Simulation summary

Compound	Symmetry	Case	Theory	Bulk modulus K [GPa]	lab value
Cs4CuKO2Se	P4/mmm	-	r²SCAN	22	-
Sr2Pt2Zn3 intermetallic	C2/m	-	r²SCAN	68	-
sodium bismuth iron oxide (NaBi2FeO6)	R3	-	r2SCAN+U	113	-
CsLi2Br3	Immm	-	r2SCAN+rVV10	21	-
AlB2-type B2W	P6/mmm	-	r²SCAN	336	B2W (P63/mmc): bulk modulus 349 GPa (powder, ultrasonic)
MoWAg2CuAl3	P4mm	1 + 1 superlattice	PET-MAD-S 1.6 (machine-learned potential)	152	-
calcium indium aluminum fluoride (CaInAlF6)	P312	-	r²SCAN	35	-
ScAgAu intermetallic	I4mm	-	BEEF-vdW	91	-
CdGeS4Tl2	I-42m	-	DFT-LDA	39	-
epsilon-FeSi	P213	-	BLYP	173	bulk modulus 172 GPa (B20, powder, X-ray diffraction in multianvil apparatus)
N7P3Pu2	P21212	-	r²SCAN	187	-
CaAu3Sn2 intermetallic	C2/m	-	r²SCAN	78	-